First-principles data

Au4 Ti1 (Pnma, No. 62), +1.5% (001) biaxial strain by hybrid DFT (HSE06) -> density of states within about 0.4 eV of the Fermi level 0.314 states/eV per atom, mean in-plane stress, positive in tension 3.760 GPa
Gd1 Mn1 O3 (Pnma, No. 62) by DFT (LDA) -> longitudinal speed of sound 5.32 km/s, transverse speed of sound 3.03 km/s, Debye temperature 455 K [lab value: Debye temperature 474 K (calorimetric, approximate, from low-temperature specific heat)]
AgGa5Se8 (C2) by DFT (r2SCAN) -> rms displacement along one axis at 298 K (Ag) 0.152 Å, rms displacement along one axis at 298 K (Ga) 0.109 Å, rms displacement along one axis at 298 K (Se) 0.109 Å
B1 Be2 Cu1 S4 (I-4, No. 82) by DD-RSH-CAM with spin-orbit coupling -> computed band gap 3.49 eV
Li3 Mo1 O4 (P-1, No. 2) by DD-RSH-CAM with spin-orbit coupling -> computed excess of the least direct gap over the band gap by DD-RSH-CAM 0.12 eV
Cl1 Cr1 O1 (Pmmn, No. 59) by r²SCAN+U+rVV10 -> energy above hull 24 meV/atom, density 3.62 g/cm³ [lab value: density 3.5 g/cm³]
Ag6MgMo10O33 (P1) by r²SCAN+U -> formation energy -1.65 eV per atom
MgNi6In5 (Immm) by DFT (r2SCAN) -> resistivity times mean free path along worst axis 10.6 ×10⁻¹⁶ Ω m²
Ag3 Cr1 H6 (C2/m, No. 12) by GAM -> formation energy 0.38 eV per atom
Ge3 Ni11 Si3 (Pmn2_1, No. 31) by DFT (r2SCAN) -> net magnetic moment 0.00 μB per atom
Ag1 In1 Mg2 Se4 (Cm, No. 8) by r²SCAN+rVV10 and r²SCAN -> strongest infrared line 273 cm-1, strongest infrared line's intensity 384 km/mol, total infrared intensity 1731 km/mol, highest polar longitudinal frequency 330 cm-1
Hf1 Mg2 O4 (C2/m, No. 12) by HSE06+BSE -> binding energy of the lowest direct exciton 0.585 eV, energy of the lowest bright exciton 4.931 eV, refractive index at 589 nm with excitons 1.896
Na2HgO2(001) [I4/mmm]/MgS(100) [Fm-3m] heterojunction by r²SCAN+rVV10 with HSE06 band edges -> valence offset (film less substrate) 0.0361 eV, conduction offset (film less substrate) -1.01 eV
Bi1 Gd6 O12 (R-3, No. 148) by DFT (r2SCAN) -> bulk modulus 147 GPa
Dy1 Li3 P2 (P-3m1, No. 164) by DFT (r2SCAN) -> mean electron effective mass 0.33 electron masses
Nb2 O3 (R-3, No. 148) by DFT (r2SCAN) -> shear modulus 70.6 GPa, Young's modulus 184 GPa, Poisson ratio 0.30, density 5.69 g/cm³, hydrostatic bulk modulus 155 GPa, universal anisotropy index 0.81
Sc1 Si2 Zr1 (Amm2, No. 38) by DFT (r2SCAN) -> interband ε2 (0.5 eV) 32, interband ε2 (0.75 eV) 30, interband ε2 (1 eV) 24, interband ε2 (1.25 eV) 23, interband ε2 (1.5 eV) 19, interband ε2 (2 eV) 16
Ga1 O4 Sb1 (Cmmm, No. 65) by DFT (r2SCAN) -> rms displacement at 298 K (O, a) 0.071 Å, rms displacement at 298 K (O, b) 0.076 Å, rms displacement at 298 K (O, c) 0.060 Å
Ba2 In1 Zn2 (Cmmm, No. 65) by DFT (r2SCAN) -> plasma frequency 3.72 eV, rms Fermi velocity 5.26 ×10⁵ m/s, resistivity times mean free path 19.5 ×10⁻¹⁶ Ω m², lowest plasma frequency 2.43 eV, highest plasma frequency 4.23 eV, resistivity times mean free path along best axis 14.5 ×10⁻¹⁶ Ω m²
Ag1 Ga5 Te8 (P-42m, No. 111) by DFT (PBEsol) -> lowest optical phonon at the zone centre (negative if imaginary) 32.56 cm⁻¹, mean lattice thermal conductivity at 300 K 2.448 W/(m K), lattice thermal conductivity across the c axis at 300 K 2.979 W/(m K) [lab value: Ag1 Ga5 Te8 (I41/a): thermal conductivity 0.54 W/(m K) (polycrystal, 295 K, laser flash)]
Ag1 P1 Ru1 Sr1 (P4/nmm, No. 129) by DFT (r2SCAN) -> states at the Fermi level per eV per atom of its element (Sr 4d) 0.50, states at the Fermi level per eV per atom of its element (Ru 4d) 0.49, states at the Fermi level per eV per atom of its element (Ag 4d) 0.028, states at the Fermi level per eV per atom of its element (P 3p) 0.22
Ge1 La1 Ni1 Zn1 (R3m, No. 160) by HSE12+SOC -> volume 19.7 Å³ per atom
TiB(001) [Pnma]/YMg(100) [Pm-3m] by r²SCAN+rVV10 -> work of separation 3.32 J/m², shortest distance across 2.29 Å
Ni5 U1 (F-43m, No. 216), +3% (111) biaxial strain by DFT (PBEsol) -> lowest optical phonon at the zone centre (negative if imaginary) 77.59 cm⁻¹